First-principles data

At the DFT-r2SCAN level, the (112̄0) face of rhombohedral BaSrPdGa (#160) (4.4 Å film) shows a DOS within ~0.2 eV of E_F of 0.823 states/eV per atom.
According to DFT-r2SCAN, HgTe (P3221) (-1% biaxial strain in the (11-20) plane) has a wavenumber of the lowest-lying optical phonon at the Brillouin zone centre (negative if imaginary) of 21.44 cm^-1.
At the DFT-r2SCAN level, orthorhombic Y₃InC₃ (#51) shows an Y 4d PDOS at E_F (states/eV/Y atom) of 0.37, an In 5s PDOS at E_F (states/eV/In atom) of 0.022, an In 5p PDOS at E_F (states/eV/In atom) of 0.26 and a C 2p PDOS at E_F (states/eV/C atom) of 0.15.
At the Boltzmann equation in r²SCAN+rVV10 level, trigonal Bi₄CdTe₇ (#164) shows an off-diagonal share of the lattice thermal conductivity at 300 K from r2SCAN Boltzmann transport of 15.14 %, a ⟨Γ/ω⟩ (phonon BTE, r2SCAN, 300 K) of 3.26 % and an isotropic average of the lattice thermal conductivity tensor at 300 K (Boltzmann transport, r2SCAN meta-GGA) of 1.11 W m⁻¹ K⁻¹.
At the DFT-r2SCAN level, monoclinic Ca₃HfZr₂N₆ (#12) (at 600 K) shows a κ_ph ∥ a of 3.6 W m⁻¹ K⁻¹, a b-axis lattice thermal conductivity of 5.1 W m⁻¹ K⁻¹ and a c-axis lattice thermal conductivity of 3.5 W m⁻¹ K⁻¹.
According to DFT-PBEsol, tetragonal Na₂PbOTe (#123) (on the lattice of Na2CdOTe) (remark: doubtful: two programs disagree under PBEsol) has a refractive index at a wavelength of 589 nm of 3.420.
According to DFT-PBEsol, the (100) surface of Hf2Nb2CN2 (Imm2) (4.4 Å film) has a DOS within ~0.2 eV of E_F of 0.536 states/eV per atom.
At the DFT-r2SCAN level, Ba2AgAu4Zn3 (P-4m2) shows an average Bader volume of Ba of 26.0 Å³, an average Bader volume of Ag of 21.4 Å³, an average Bader volume of Au of 27.5 Å³ and an average Bader volume of Zn of 16.1 Å³.
At the DFT-r2SCAN level, tetragonal Ba₂Sr (#139) shows a net magnetization of 0.008 T and a spin polarization at the Fermi level of 13 %.
According to r²SCAN+rVV10 shifted to the HSE06 gap, monoclinic RbKIn₂Cl₄ (#10) has a threshold energy for direct absorption of 1 per micrometer of 4.00 eV, a theoretical E_onset − E_g of 0.45 eV, a threshold energy for direct absorption of 10 per micrometer of 4.29 eV, an α_dir(589 nm) of 0.00 per μm and a limiting efficiency of a 0.5-micrometre-thick solar cell based on the direct absorption spectrum of 0.2 %.
According to DFT-r2SCAN, the (111) face of B2 NiSi (#221) (outermost layer a half-occupied layer of Ni, subsurface Si) has a surface energy per unit area of 0.61 J m-2.
According to r²SCAN+rVV10, trigonal Sr₂SnSe₃ (#164) has a m_h (∥ ab) of 1.2 m0 and a hole eff. mass (c direction) of 0.54 m0.
At the r²SCAN+D3(BJ)-ATM level, monoclinic C₂₂H₁₇N (#5) (at 4 GPa) (remark: doubtful: the cell isn't fully relaxed) shows an average volume per atom of 7.9 Å³/atom. Experimentally, C22H17N (C2) at ambient pressure has a volume of 9.67 Å³/atom (133 K, diffraction).
At the DFT-r2SCAN level, tetragonal Ca₂MgZn₃Sn₄ (#115) shows an average Bader charge of Ca of 1.43 e, an average Bader charge of Mg of 1.52 e, an average Bader charge of Zn of -0.16 e and an average Bader charge of Sn of -0.97 e.
According to the study of a defect (r²SCAN+rVV10, against HSE06's band edges, with one trapped carrier's self-interaction removed), a Sn substitutional on Te in monoclinic Cd₂ZnTe₃ (#9) has an E_f(defect) at E_F = (E_V + E_C)/2 for the most favorable chemical potentials of 1.83 eV and a mid-gap defect formation energy minimised over sites and allowed chemical potentials of 1.79 eV.
At the sX-LDA level, body-centered cubic Ag₃PO₄ (-0.8% uniaxial strain along [001]) shows a theoretical smallest valence-to-conduction band gap at the same k-point of 1.990 eV and a median optical excitation energy of 10.18 eV.
According to DFT-r2SCAN, CaAgAl4 (C2/m) has an interband contribution to ε_2 at 0.5 eV of 94, an interband contribution to ε_2 at 0.75 eV of 80, an interband contribution to ε_2 at 1 eV of 59, an interband contribution to ε_2 at 1.25 eV of 40, an interband contribution to ε_2 at 1.5 eV of 37 and an interband contribution to ε_2 at 2 eV of 30.
At the DFT-r2SCAN level, the complex formed by a C substitutional on O and a W substitutional on Hf in monoclinic HfO₂ (remark: C_O–W_Hf(+5) has rearranged away from the named sites; the host may rearrange around C_O–W_Hf(+4); C_O–W_Hf can rearrange into a lower defect) shows a transition level (5+/4+) above E_v of 1.29 eV.
At the DFT-r2SCAN level, NbRhAl2 (P4/mmm) shows a nearest-neighbour bond length d(Rh–Al) of 2.56 Å and a nearest-neighbour bond length d(Nb–Al) of 2.86 Å.
At the DFT-r2SCAN level, the (111) surface of L12 NbRu3 (Pm-3m) shows a work function Φ of 4.65 eV.
At the DFT-r2SCAN level, LaScMg2Ag4 (R-3m) shows a La 5d PDOS at E_F (states/eV/La atom) of 1.73, a La 4f PDOS at E_F (states/eV/La atom) of 0.12, a Sc 3d PDOS at E_F (states/eV/Sc atom) of 1.71 and an Ag 4d PDOS at E_F (states/eV/Ag atom) of 0.054.
According to r²SCAN+rVV10, orthorhombic TlPbPSe₄ (#33) has an E_form of -0.42 eV atom⁻¹.
According to DD-r²SCANH with spin-orbit coupling, Ca3SbBO3 (P63/mmc) has a theoretical energy band gap of 3.38 eV.
At the DFT-r2SCAN level, wurtzite LaN (P63mc) shows an average Bader volume of La of 23.1 Å³ and an average Bader volume of N of 20.7 Å³.